First-principles data

compound & symmetry & system & functional & remark & theoretical VBM–CBM gap [eV] & measured \\
\hline
CuMgCr4Se8 & F-43m & - & DFT-HSE06 & - & 0.0 & - \\
K2PbCl4 & C2/m & -0.8% biaxial strain in the (001) plane & DFT-HSE06 & - & 4.5 & - \\
Au$_2$CrInO$_4$ & C2/m & - & DFT-HSE06 & not the ground state & 1.3 & - \\
InCrF$_6$ & R-3 & - & GW (G0W0 from r2SCAN) & - & 6.0 & - \\
MoAl & P4/mmm & - & SCAN & - & 0.0 & - \\
BaSiN$_2$ & I-42d & - & DFT-HSE06 & - & 3.3 & BaSiN2 (Cmce): band gap = 4.1 eV (powder, diffuse reflectance) \\
CuAu-type PtNi & - & - & DFT-PBEsol & - & 0.0 & Pt0.5Ni0.5 (alloy, disordered fcc, Fm-3m): band gap = 0 eV (a metal, no gap) \\
Ag3Sc3TiSe8 & R-3m & - & DFT-r2SCAN & - & 0.6 & - \\
Ba₃AlO₃NHF & Cmce & - & DFT-HSE06 & - & 4.8 & - \\
TlAlP2S7 & C2 & - & DFT-r2SCAN & - & 2.5 & - \\
Cu$_6$CAs$_2$ & P-31m & at 10 GPa & DFT-HSE06 & - & 0.0 & - \\
RbCdAsBr$_3$Cl$_3$ & P1 & on the lattice of RbCdSbBr3Cl3 & DFT-PBEsol & - & 3.2 & - \\
Ca$_2$Ir$_2$Al & C2/c & - & DFT-r2SCAN & - & 0.0 & - \\
C8H14O4 & P1 & +1% biaxial strain in the (010) plane & r2SCAN0 & - & 7.9 & - \\
K$_2$PaIr$_3$O$_{12}$ & C2 & - & DFT-r2SCAN & - & 0.0 & - \\
NaNCO & Cmcm & on the lattice of AgNCO & GW (G0W0 from r2SCAN) & - & 8.4 & - \\